First-principles data

| compound | space group | measured | theory | remark | bulk modulus B_0 [GPa] |
|---|---|---|---|---|---|
| Sn2TiS6 | P-31m, trigonal | - | rVV10 | - | 37 |
| Zn2MgP2 | P-3m1, trigonal | - | r²SCAN | - | 80 |
| Sc3HgC | Pm-3m | - | r²SCAN | - | 107 |
| Al4GeO7 | Pmn2_1, orthorhombic | - | r²SCAN | - | 59 |
| SnIrLa | P-62m, hexagonal | - | r²SCAN | - | 112 |
| Zr3Ti3Mn2CoPd3 | Cmm2 | - | SevenNet-l3i5 (machine-learned potential) | - | 137 |
| NbAl2Sr3O9 | P-3m1, trigonal | - | r²SCAN | - | 178 |
| Ca3SeC3 | Cmmm, orthorhombic | - | GGA-PBEsol | - | 59 |
| AgMgBaGe2 | I-4m2, tetragonal | - | r²SCAN | - | 56 |
| Zn2Mg4Y | Cmmm, orthorhombic | - | r²SCAN | - | 52 |
| Ru4TaTi3 | Pmmm, orthorhombic | - | r²SCAN | - | 241 |
| SnGaBa | P6_3/mmc, hexagonal | - | r²SCAN | - | 39 |
| As2S3 | Pnma | As2S3 (monoclinic alpha (orpiment), P21/c): bulk modulus 13.3 GPa (300 K, high-pressure powder XRD) | r2SCAN+rVV10 | - | 27 |
| CuPd3Ca2As4 | P-4m2, tetragonal | - | r²SCAN | - | 98 |
| InZnCsBr5Cl | P1, triclinic | - | GGA-PBEsol | - | 16 |
| Pd3Sc4 | R-3m, rhombohedral | - | GGA-PBEsol | - | 99 |
| NiLi4N2 | Immm, orthorhombic | - | HSE | not the ground state | 53 |
| Sc5AsS5 | C2/m | - | r²SCAN | - | 86 |
| Ru2CaSiC | Cmcm, orthorhombic | - | r²SCAN | - | 168 |
| Hf2CaO5 | P2_1/c, monoclinic | - | r²SCAN | - | 196 |
| C18H12N2NiS2 | P2_1/c, monoclinic | - | r2SCAN+rVV10 | - | 17 |
| Zn2Cu2LaCa2Si4 | Immm, orthorhombic | - | r²SCAN | - | 80 |
| Hf2Ti2O | P-3m1 | - | HSE | - | 146 |
| PdCo2Sc3 | P4/mmm, tetragonal | - | r²SCAN | - | 108 |